DFT results

r2SCAN+rVV10 predicts that orthorhombic C6H7ClO4S [P212121] has an energy above the convex hull of 290 meV per atom, a cohesion energy of 4.54 eV/atom and a density ρ of 1.82 g/cc.
r2SCAN+rVV10 gives hexagonal AuBa2P2Pd [P-6m2] a Ba 5d contribution to N(EF) in states per eV per Ba atom of 0.10, a Pd 4d contribution to N(EF) in states per eV per Pd atom of 0.23, an Au 5d contribution to N(EF) in states per eV per Au atom of 0.082 and a P 3p contribution to N(EF) in states per eV per P atom of 0.28.
r2SCAN + spin-orbit coupling predicts that triclinic CsSe3Sn [P-1] (remark: The undoped crystal's own electrons and holes change the coefficient by 10 μV/K or more up to 10¹⁸ per cm³ at 900 K, and the second set's often at heavier doping and lower temperature too. Those values hang on the gap, and on giving electrons and holes the same relaxation time. r2SCAN usually makes a gap too narrow. HSE06 gives these bands a gap of 1.89 eV) has an intrinsic thermopower at 900 K with a scattering rate proportional to the density of states of -746 uV/K.
r²SCAN predicts that monoclinic Ba2Ga2Ge [C2/m] has a Ba 5d contribution to N(EF) in states per eV per Ba atom of 0.49, a Ga 4s contribution to N(EF) in states per eV per Ga atom of 0.024, a Ga 4p contribution to N(EF) in states per eV per Ga atom of 0.41, a Ge 4s contribution to N(EF) in states per eV per Ge atom of 0.017 and a Ge 4p contribution to N(EF) in states per eV per Ge atom of 0.15.
r2SCAN+rVV10 gives LaTe(100) [Fm-3m]/Ag2SeO4(111) [Fddd] (remark: this method failed a lab check: work of separation) a work of interfacial separation of 2.90 J/m².
rSCAN predicts that hexagonal OSc3 [P6322] (under biaxial strain of +1.5% in the (0001) plane, other dimensions fixed) has a N(E) within ~0.2 eV of EF of 1.267 states/eV per atom.
r²SCAN gives monoclinic SbSc6Se5 [C2/m] a maximum ρλ over the transport axes of 18.6 ×10⁻¹⁶ Ω m².
r2SCAN shifted to the HSE06 gap predicts that tetragonal O6Sc2Sr3 [I4/mmm] has a n∞ of 1.89, an optical dielectric constant of 3.57, a 589 nm refractive index of 1.92, a birefringence Δn at long wavelengths of 0.033, a Δn(589 nm) of 0.035 and an Abbe value of 37.
r2SCAN with HSE06 band edges predicts that aluminum replacing carbon in cubic CMg2 [Fm-3m] has a (+1/+2) charge transition level above the VBM of 0.48 eV, a (+1/+2) charge transition level below the CBM of 0.92 eV, a (0/+1) charge transition level above the VBM of 0.83 eV, a (0/+1) charge transition level below the CBM of 0.57 eV, a (-1/0) charge transition level above the VBM of 1.16 eV and a (-1/0) charge transition level below the CBM of 0.24 eV.
r2SCAN+U gives tetragonal InMoO6Ti [P42nm] an antiferromagnetic transition temperature of 15 K, a T_MFA of 20 K, a paramagnetic Curie temperature θp of -10 K, a magnon bandwidth W of 11 meV, a maximum magnon velocity v_max of 6.5 km/s and a lowest spin-wave speed c_min of 3.4 km/s.
r²SCAN predicts that CrSnSeF2 [P4/mmm] has a free-carrier plasma energy without interband screening of 1.86 eV, a minimum Drude plasma frequency over polarization directions of 1.77 eV, a lowest plasmon energy ħω_pl of 2.53 eV, a width of the transparent region above the plasmon frequency of 0.00 eV and an αs (opaque sample) of 54 %.
r²SCAN gives trigonal BiK3O9Os2 [P-3m1] a per-atom electron population of the occupied Os(5d) states of 5.1, a barycentre of the filled part of the Os 5d band referenced to the Fermi energy of -5.32 eV, a per-atom electron population of the occupied O(2p) states of 4.9 and a barycentre of the filled part of the O 2p band referenced to the Fermi energy of -3.81 eV.
r²SCAN gives tetragonal AgAlIn4Se8 [P-42m] a Kurtz–Perry effective second-harmonic generation coefficient dKP of 33.0 pm/V, a largest nonlinear optical coefficient d with fundamental and second harmonic polarised in the same direction of 45.1 pm/V and a Miller's ratio of 0.160 pm/V.
r²SCAN predicts that monoclinic Ca4CeN4 [C2/m] (remark: without LO-TO splitting) has a highest Γ-point phonon frequency of 498 cm^-1.
the RPA on formation and cohesion (on r2SCAN's orbitals) predicts that cubic As [I-43m] has an atomisation energy per atom within the random phase approximation (RPA) of 2.62 eV/atom and a formation energy in the random phase approximation of 0.20 eV/atom. Measurements on As (R-3m) find a cohesive energy of 303 kJ/mol, or 3.14 eV per atom (atomisation enthalpy). Measurements on As (yellow) find a formation enthalpy of 14.6 kJ/mol (298 K).
r²SCAN gives orthorhombic CaO5UZn [Pnma] a formation energy from the elements of -2.87 eV/atom.
r²SCAN gives a substitutionally disordered alloy of V0.25Mg0.75B2 [P6/mmm] an avg. NN spacing (V–B) of 2.40 angstrom and an avg. NN spacing (Mg–B) of 2.45 angstrom.
r²SCAN gives monoclinic CaCuNi [Cm] a perceptual lightness L* of 78, a CIELAB a* (+ red, − green) of 1, a CIELAB b* of 1 and a chroma C* of 2.
GGA-PBEsol predicts that tetragonal HfO2 [P42/nmc] (remark: without LO-TO splitting) has a highest Γ-point phonon frequency of 674 cm^-1. In the lab, HfO2 (P21/c) shows a highest zone-centre phonon of 773 cm⁻¹ (Raman scattering).
r²SCAN gives YCoRh2Ga4 [R-3m] a formation energy from the elements of -0.62 eV/atom.
r2SCAN+rVV10 gives olivine-type Ca2GeS4 (evaluated at temperature T = 600 K) an intragrain lattice thermal conductivity along a for a grain size of 100 nm of 1.1 W m-1 K-1, a b-axis lattice thermal conductivity of a single 100 nm grain of 1.6 W m-1 K-1 and a lattice contribution to the thermal conductivity along c within one grain of size 100 nm of 2.0 W m-1 K-1.
GGA-PBEsol gives a neutral vacancy on the beryllium sublattice in tetragonal BeNi2Si [P4/mmm] (32-atom cell, μi = μi(pure element)) a defect formation enthalpy ΔHf of 1.51 eV.
r2SCAN+rVV10 gives tetragonal BrCl14P3 [I4/m] an E(VB) − E(VB−1) of 0.00 eV.
HSE gives N on O's site in amorphous Si4O5N2 (remark: this method failed its lab check in oxides; a learned potential made the glass; HSE06 spreads holes too much in silica) a σ[ε(0/-1)] over sites, level referenced to the VBM of 0.42 eV.
r²SCAN predicts that tetragonal Co3FeIr4 [I4/mmm] has a per-atom electron population of the occupied Fe(3d) states of 6.5, a barycentre of the filled part of the Fe 3d band referenced to the Fermi energy of -3.48 eV, a per-atom electron population of the occupied Co(3d) states of 7.6, a barycentre of the filled part of the Co 3d band referenced to the Fermi energy of -2.79 eV, a per-atom electron population of the occupied Ir(5d) states of 8.0 and a barycentre of the filled part of the Ir 5d band referenced to the Fermi energy of -3.44 eV.
r²SCAN predicts that NiCu [I41/amd] has a NN Ni–Cu separation of 2.48 angstrom and a shortest Ni–Ni bond length of 2.48 angstrom.
r2SCAN + spin-orbit coupling predicts that holes in Sr3Nb2O8 [R-3m] has a Seebeck coefficient at 600 K and a carrier concentration of 1e+18 cm⁻³ of 831 uV/K, a Seebeck coefficient at 600 K and a carrier concentration of 1e+19 cm⁻³ of 632 uV/K, a Seebeck coefficient at 600 K and a carrier concentration of 1e+20 cm⁻³ of 434 uV/K and a Seebeck coefficient at 600 K and a carrier concentration of 1e+21 cm⁻³ of 237 uV/K.
r2SCAN+rVV10 with HSE06 band edges predicts that a vacancy on the indium sublattice in orthorhombic AgIn2SbTe2 [Cmc21] (remark: further charges may be stable) has an E_ZPL (hole capture, initial charge -2) of 0.26 eV, a lattice relaxation energy for hole capture by the -2 charge state of 0.08 eV, a PL peak position for radiative hole capture by the -2 charge state of 0.18 eV and a full width at half maximum of the emission band at 300 K for hole capture at charge -2 of 0.15 eV.
HSE gives triclinic C9H5N3S [P-1] a calculated lowest direct bandgap of 3.33 eV and a calculated band gap with SOC of 3.23 eV.
r2SCAN with HSE06 band edges predicts that a vacancy on the aluminum sublattice in monoclinic Ag2Al2SSe3 [C2] (at the defect's most favorable μ limit) has a defect formation energy at mid-gap of 2.15 eV.
r²SCAN predicts that orthorhombic Al2BInP4 [Amm2] (remark: without LO-TO splitting) has a highest Γ-point phonon frequency of 587 cm^-1.
GGA-PBEsol predicts that rhombohedral Al2In2P3Sb [R3m] (-1% (11-20) biaxial strain) (remark: without LO-TO splitting) has a highest Γ-point phonon frequency of 435 cm^-1.